Simulation summary

* orthorhombic magnesium metavanadate (space group Amm2): r²SCAN strongest Raman line 732 cm-1, strongest Raman line percent of area 25, strongest Raman line efficiency 210 ×10⁻⁹ per cm per sr, total Raman efficiency 830 ×10⁻⁹ per cm per sr, mean electronic permittivity 3.38
* tetragonal IrRh2Pt (space group I-4m2): PBEsol+DMFT largest lasting moment of a d shell in the paramagnet 0.135 μB, largest instantaneous moment of a d shell 1.298 μB, mass enhancement of the quasiparticles 1.123
* monoclinic TaNiAu (space group C2/m): r²SCAN mean interband ε2 from 800 to 2500 nm 21
* trigonal ordered Sn0.75Ge0.25S0.25Se1.75 (space group P3m1), substitutional As impurity at the Se site (AsSe) (site 6 of 7), on 1 of 21 sublattice sites: r2SCAN+D3(BJ) substitution energy 1.83 eV
* triclinic ordered In0.375Ga0.625Se0.5S0.5 (space group P1), substitutional As impurity at the S site (AsS) (site 2 of 4), on 1 of 8 sublattice sites: rVV10 lattice constant a 3.886 Å, lattice constant b 6.754 Å, lattice constant c 16.25 Å, mean distance from the doped site to its 3 nearest neighbours 2.520 Å, change in volume per atom 0.004 %
* tetragonal Mn2Co2NiPtGa2 (space group P-4m2): r²SCAN net moment 1.27 μB per atom
* orthorhombic Sc8CoAl2 (space group Immm): r²SCAN (remark: metallic, and in good metals electrons carry most of the heat) bulk over shear modulus 1.55, longitudinal sound speed 6.10 km/s, transverse sound speed 3.59 km/s, mean sound speed 3.98 km/s, Debye temperature 429 K, minimum lattice thermal conductivity 0.97 W/(m K)
* cubic cerium hexaboride (space group Pm-3m): vdW-DF-cx volume 9.9 Å³ per atom [measured: volume 10.11 Å³/atom (100 K, diffraction)]
* orthorhombic ordered Mg0.5Zn0.5O (space group Pmmn), at 4 GPa: r²SCAN lattice constant a 2.981 Å, lattice constant b 4.202 Å, lattice constant c 5.947 Å, density 5.425 g/cm³, mean distance to the nearest neighbour 2.085 Å, shortest distance from Zn to its first shell of neighbours 2.101 Å
* Na2Ga11O17 (space group R-3m): r²SCAN volume 11.6 Å³ per atom
* orthorhombic dicobalt carbide (space group Pnnm): r2SCAN+SOC calculated band gap 0.00 eV
* CdPbBr6 (space group R-3): r2SCAN+rVV10 energy of formation -0.89 eV per atom